{"formula": "chlorargyrite (AgCl)", "case": "under uniaxial strain of +0.8% in the [111] direction", "xc": "r²SCAN", "volume [Å³/atom]": 21, "experiment": "unstrained AgCl (Fm-3m): volume = 21.33 Å³/atom (diffraction)"}
{"formula": "CsKH2S2", "sg": "Pm", "case": "-2% biaxial strain in the (100) plane", "xc": "r²SCAN+SOC", "volume [Å³/atom]": 27}
{"formula": "AgCuTi4Zr2N2", "sg": "I4/mmm", "xc": "r²SCAN+D3(BJ)+SOC", "volume [Å³/atom]": 15}
{"formula": "RhRuMnTa", "sg": "F-43m", "xc": "r²SCAN", "volume [Å³/atom]": 15}
{"formula": "Co6MoNb", "sg": "P4/mmm", "xc": "MACE-MPA-0 (machine-learned potential)", "volume [Å³/atom]": 12}
{"formula": "VCe2Tl3Se6", "sg": "C2/m", "xc": "r²SCAN+rVV10", "volume [Å³/atom]": 28}
{"formula": "InFe3Ge2", "sg": "P6/mmm", "xc": "r²SCAN", "volume [Å³/atom]": 16}
{"formula": "Mg5Y3", "sg": "I4/mmm", "xc": "PBEsol", "volume [Å³/atom]": 25}
{"formula": "TbInF4", "sg": "Pmc21", "xc": "r²SCAN", "volume [Å³/atom]": 16}
{"formula": "CoLaSrO4", "sg": "Cmcm", "xc": "r²SCAN+U", "volume [Å³/atom]": 13}
{"formula": "Ga2TlRbF8", "sg": "I-4", "xc": "r²SCAN", "volume [Å³/atom]": 17}
{"formula": "ZnHg2Cd2S5", "sg": "I-4m2", "xc": "MACE-MPA-0 (machine-learned potential)", "volume [Å³/atom]": 25}